sphalerite-type CdTe: theory against experiment

Electron mass: expt.: 0.1 m_e (zincblende, 300 K) | calculated: LDA (VWN) 0.03 m_e; r2SCAN+rVV10, without spin-orbit coupling, over all directions 0.1 m_e; DFT (LDA) 0.049 m_e; DFT-PBE 0.055 m_e; PBE+SOC 0.049 m_e; BLYP 0.035 m_e; PBE+D3 0.063 m_e; r2SCAN+D3(BJ) 0.092 m_e; DFT-r2SCAN 0.09 m_e; DFT-PBEsol 0.054 m_e; r2SCAN+rVV10 0.088 m_e; revTPSS 0.074 m_e; rSCAN 0.088 m_e; mBJ 0.143 m_e
Thermal expansion at 300 K: expt.: 4.9 10⁻⁶/K (300 K); 5 10⁻⁶/K (298 K, approximate value); 5.1 10⁻⁶/K (zincblende, 300 K) | calculated: r2SCAN+rVV10 4.4 10⁻⁶/K; r2SCAN+rVV10, quasi-harmonic to first order 4.4 10⁻⁶/K; DFT-r2SCAN 5.856 10⁻⁶/K; DFT-PBEsol 5.268 10⁻⁶/K; DFT (LDA) 4.398 10⁻⁶/K
Lattice thermal conductivity at 300 K: expt.: 0.06 W/(cm K), or 6 W/(m K) (thermal conductivity, zincblende) | calculated: PET-OMAD-S (machine-learned potential) 6.908 W/(m K); Boltzmann equation in PET-MAD, on a structure that the potential relaxed and DFT didn't, by the Boltzmann equation in a learned potential 5.55 W/(m K); PET-OMat-S+D3(BJ) (machine-learned potential) 5.176 W/(m K); Boltzmann equation in the hybrid HSE06 6.8 W/(m K); PET-OMAD-S+D3(BJ) (machine-learned potential) 6.001 W/(m K); DFT-PBEsol 6.476 W/(m K); Boltzmann equation in the hybrid HSE06, by the Boltzmann equation in HSE06 6.83 W/(m K); PET-OMat-S (machine-learned potential) 5.854 W/(m K); PET-MAD-S 1.6+D3(BJ) (machine-learned potential) 5.427 W/(m K); Boltzmann equation in PBEsol 5.93 W/(m K); Boltzmann equation in r2SCAN+rVV10 5.52 W/(m K); DFT-r2SCAN 6.493 W/(m K); r2SCAN+rVV10 5.6 W/(m K); PET-MAD-S 1.6 (machine-learned potential) 5.809 W/(m K)
Longitudinal speed of sound: expt.: 3.35 km/s (zincblende); 3.4 km/s (zincblende, 300 K); 3.08 km/s | calculated: DFT-PBE 3.118 km/s; PBEsol+D3(BJ) 3.239 km/s; DFT (LDA) 3.319 km/s; LAK 3.239 km/s; RPBE 2.836 km/s; CHGNet 0.3.0+D3(BJ) (machine-learned potential) 2.443 km/s; LDA+U 3.315 km/s; PET-OMat-S (machine-learned potential) 3.055 km/s; Stillinger-Weber (force field) 3.435 km/s; DFT-r2SCAN 3.246 km/s; MACE-MPA-0+D3(BJ) (machine-learned potential) 3.033 km/s; DFT-PBEsol 3.216 km/s; r2SCAN+D3(BJ) 3.255 km/s; PBE+D3(BJ) 3.149 km/s
Entropy at 300 K: expt.: 100 J/(mol K) (standard entropy, single crystal, 298 K); 96.36 J/(mol K) (standard entropy, 298 K, third-law analysis of published vapour-pressure and emf measurements); 100.4 J/(mol K) (standard entropy, 298 K) | calculated: DFT (LDA) 92.96 J/(K mol CdTe); DFT-PBEsol 94.88 J/(K mol CdTe); DFT-r2SCAN 95.2 J/(K mol CdTe)
Heat capacity at 300 K: expt.: 49.2 J/(mol K) (heat capacity, cubic, 300 K) | calculated: r2SCAN+rVV10 48.8 J/(K mol CdTe); DFT (LDA) 48.68 J/(K mol CdTe); DFT-r2SCAN 48.9 J/(K mol CdTe); DFT-PBEsol 48.82 J/(K mol CdTe); r2SCAN+rVV10, quasi-harmonic to first order, at constant pressure, with the electrons' part, if any 48.8 J/(K mol CdTe)
Grüneisen parameter at 300 K: expt.: -0.85 (zincblende, low-temperature limit, from thermal expansion); 0.52 (high-temperature value, thermal expansion) | calculated: DFT-r2SCAN 0.62; DFT-PBEsol 0.558; r2SCAN+rVV10, quasi-harmonic to first order 0.47; r2SCAN+rVV10 0.48; DFT (LDA) 0.503
Highest zone-center phonon (calculated without LO-TO splitting): expt.: 141 cm⁻¹ (Raman scattering) | calculated: DFT-r2SCAN 136.9 cm⁻¹; LAK 130.1 cm⁻¹; DFT (LDA) 151.2 cm⁻¹; BEEF-vdW 127 cm⁻¹; RPBE 121 cm⁻¹; PBEsol+D3 149.6 cm⁻¹; DFT-HSE06 135 cm⁻¹; PBE+D3 141 cm⁻¹; rVV10 133 cm⁻¹; DFT-PBEsol 141.7 cm⁻¹; DFT-PBE 131.2 cm⁻¹; PBE0 136 cm⁻¹; r2SCANh 137 cm⁻¹; PW91 131.4 cm⁻¹
Lattice constant a: expt.: 6.482 Å (zincblende, 298 K) | calculated: optB88-vdW 6.586 Å; vdW-DF-cx 6.513 Å; PBE+D3(BJ) 6.518 Å; DFT (LDA) 6.422 Å; PBE0 6.566 Å; AM05 6.521 Å; DFT-PBE 6.619 Å; PBE+D3 6.517 Å; rev-vdW-DF2 6.556 Å; DFT-r2SCAN 6.558 Å; BEEF-vdW 6.678 Å; DFT-PBEsol 6.493 Å; OFR2 6.494 Å; DFT-HSE06 6.563 Å
Hole mobility at 300 K: expt.: 100 cm²/(V s) (295 K); 104 cm²/(V s) (300 K) | calculated: PBEsol on HSE06 bands+SOC 101.4 cm²/(V s)